Calculated properties

When Mg on Si's site next to P on C's site in 4H-SiC (space group P63mc) is calculated with HSE06, the association energy ((Mg_Si-P_C)^{2+} from Mg_Si^{1+} + P_C^{1+}, energy cost of separating the pair) is 0.28 eV, the association energy ((Mg_Si-P_C)^{1+} from Mg_Si^{0} + P_C^{1+}, energy cost of separating the pair) is 0.53 eV, the association energy ((Mg_Si-P_C)^{0} from Mg_Si^{1-} + P_C^{1+}, energy cost of separating the pair) is 0.78 eV and the association energy ((Mg_Si-P_C)^{1-} from Mg_Si^{2-} + P_C^{1+}, energy cost of separating the pair) is 1.07 eV.
We ran r²SCAN with HSE06 band edges on Ga on Sc's site in Sc3Ga5O12 (space group Ia-3d) and found that its ZPL for capture of a valence-band hole (initial charge state -2) is 4.35 eV, its Franck–Condon relaxation energy on hole trapping by the -2 charge state is 1.32 eV, its ⟨ħω⟩ (h⁺ capture, initial q = -2) is 47 meV, its lower bound on the HR factor for hole capture at charge -2 is 28.3, its classical activation energy for non-radiative capture of a hole by the defect with charge -2 is 1.74 eV and its emission peak energy for radiative hole capture in charge state -2 is 3.03 eV.
We ran r²SCAN + SOC on Ba1 Te2 (space group I4/mcm) (remark: The undoped crystal's own electrons and holes change the coefficient by 10 μV/K or more up to 10¹⁸ per cm³ at 600 K and up to 10¹⁹ at 900 K, and the second set's often at heavier doping and lower temperature too. Those values hang on the gap, and on giving electrons and holes the same relaxation time. r2SCAN usually makes a gap too narrow. HSE06 gives these bands a gap of 1.06 eV) and found that its 600 K conductivity-to-relaxation-time ratio (undoped) is 0.010 ×10¹⁸ per Ω m s and its 900 K conductivity-to-relaxation-time ratio (undoped) is 0.18 ×10¹⁸ per Ω m s.
We ran r²SCAN+rVV10 on F3 Nb1 O1 (space group Cmcm) (calculated at 300 K) and found that its median group speed of heat-carrying modes in the direction of best heat conduction is 3.5 km s⁻¹ and its median lifetime of the phonons responsible for heat conduction along the easiest heat-flow direction is 1.3 ps.
We ran r2SCAN on VPt9Sn2 (space group P4/mmm) and found that its absolute value of the spin moment μ_S at the V site (SOC included) is 1.46 μ_B and its net spin magnetisation including spin-orbit coupling is 1.25 μB per formula unit.
We ran r2SCAN on Ag1 F4 In1 (space group P21/c) and found that its strongest IR peak position is 503 cm⁻¹, its intensity of the strongest IR band is 217 km/mol, its total IR intensity is 1203 km/mol and its wavenumber of the highest-lying longitudinal polar phonon is 555 cm⁻¹.
When MnH10C8O12 (space group P-1) is calculated with r²SCAN+U+rVV10, the mean Mn spin magnetic moment including the spin polarization it induces is 5 μ_B.
We ran r²SCAN+rVV10 on C5H12N2S (space group C2/c) and found that its m_e* (19° from [10−1]) is 2.2 m₀, its m_e* (19° from [101]) is 3.2 m₀ and its electron effective mass along the b axis is 10 m₀.
We ran PBEsol on Ge7 Si4 Sn1 (space group P3m1) and found that its V/N is 22.7 Å^3/atom.
When a configurationally random alloy of CaV0.5Rh0.5O3 (space group Pnma) is calculated with r²SCAN+U, the mean absolute spin magnetic moment within Rh atomic spheres is 0.07 μ_B and the mean absolute spin magnetic moment within V atomic spheres is 0.11 μ_B.
When Sr4NTe2 (space group I4/mmm) is calculated with r²SCAN+rVV10, the incompressibility is 39 GPa.
When the 119Sn Mössbauer spectrum of BaMg4Sn8 (space group I4/mmm) is calculated with r2SCAN, the mean isomer shift δ with respect to CaSnO3 or SnO2 is 2.67 mm/s.
When Cu1 Hf1 Pt2 (space group I4/mmm) is calculated with r2SCAN, the energy width ΔE of the hyperbolic window is 0.28 eV and the ⟨ε_2^inter⟩ (800–2500 nm) is 10.
We ran r2SCAN on CaCu2In3 (space group P6/mmm) and found that its Im ε_inter at ħω = 0.5 eV is 18, its Im ε_inter at ħω = 0.75 eV is 19, its Im ε_inter at ħω = 1 eV is 41, its Im ε_inter at ħω = 1.25 eV is 51, its Im ε_inter at ħω = 1.5 eV is 28 and its Im ε_inter at ħω = 2 eV is 18.
We ran r2SCAN on Ag1 Ge1 Sn2 Ta2 Ti1 Zn1 (space group I4) and found that its formation energy per atom is -0.16 eV atom⁻¹.
When Ba2Pt4CuSn3 (space group P-4m2) is calculated with r2SCAN, the average Bader volume of Ba is 25.1 Å^3, the average Bader volume of Pt is 26.4 Å^3, the average Bader volume of Cu is 15.7 Å^3 and the average Bader volume of Sn is 20.6 Å^3.
When the (10-10) facet of Ni1 Pt2 Y3 Zn3 (space group P-62m) (a half layer of Zn termination above Pt) is calculated with r2SCAN, the vacuum work function is 3.81 eV.
We ran r²SCAN+rVV10 on Cl6 Na1 Np1 (space group C2/m) and found that its m_e* (⊥ ab) is 5.6 m₀, its conduction-band effective mass along a is 10 m₀ and its electron effective mass along the b axis is 12 m₀.
We ran r²SCAN+rVV10 on the (1 0 3) facet of Er1 Ge2 Mn2 (space group I4/mmm) and found that its surface energy per unit area is 1.23 J/m².
We ran r2SCAN on C2 In1 Sb1 Sc4 (space group P-6m2) and found that its C_abs/V of a small sphere in water (400–700 nm) is 21 μm²/μm³ and its C_abs/V of a small sphere in water (700–1350 nm) is 5.4 μm²/μm³.
We ran r²SCAN+rVV10 on Cl5 K2 Li1 Sr1 (space group Cmc21) and found that its V/N is 26.6 Å^3/atom.
When Bi2 Mg1 Rb2 Zn1 (space group Ibam) is calculated with r²SCAN+rVV10, the size of the Mg NMR quadrupolar coupling C_Q is 1.53 MHz, the highest ν_NQR(Mg) is 0.457 MHz, the Zn-site V_zz is 0.76 ×10²¹ V/m², the Zn-site field-gradient asymmetry parameter is 0.12, the size of the Zn NMR quadrupolar coupling C_Q is 2.25 MHz and the highest ν_NQR(Zn) is 0.672 MHz.
When Fe1 Ti2 Zr1 (space group P4/mmm) is calculated with r2SCAN, the μ_0M is 0.012 T and the spin polarisation at the Fermi level is 2 %.
When La3NiZn (space group C2/m) is calculated with r2SCAN, the incompressibility is 45 GPa.
When Ge1 Ni2 Pd1 Pt1 Si1 (space group P4mm) is calculated with WC, the near-Fermi-level density of states (DOS, window half-width ≈ 0.2 eV) is 0.177 states/eV per atom.
We ran r2SCAN on the (010) surface of TiTaMo3 (space group Fmm2) (9.1 Å film) and found that its surface energy per unit area is 2.62 J/m².
We ran r2SCAN on Bi4 O12 Si2 Ti1 (space group I-42d) and found that its shear modulus of elasticity is 45 GPa and its modulus of elasticity in tension is 106 GPa.
We ran r2SCAN on LaYGa2O6 (space group Pmc21) and found that its La RMS displacement per axis at 298 K is 0.067 Å, its Y RMS displacement per axis at 298 K is 0.068 Å, its Ga RMS displacement per axis at 298 K is 0.060 Å and its O RMS displacement per axis at 298 K is 0.076 Å.
When Se11 Ta2 Tl4 (space group P-1) is calculated with r²SCAN+rVV10, the formation energy per atom is -0.56 eV atom⁻¹.
When the (10-1) surface of Ca5P8 (space group C2/m) (ending in P over P and Ca5P4, from the bulk band edges) is calculated with r2SCAN, the surface ionization energy is 4.45 eV.
When Mn3NiRh12 (space group P4/mmm) is calculated with r2SCAN, the C11 is 331 GPa, the C12 is 176 GPa, the C13 is 172 GPa, the C33 is 332 GPa, the C44 is 152 GPa and the C66 is 160 GPa.
When Au1 Ba1 Bi1 (space group P63/mmc) is calculated with r²SCAN+rVV10, the V/N is 32.2 Å^3/atom. In experiments on it, the volume is 31.84 Å³/atom (diffraction).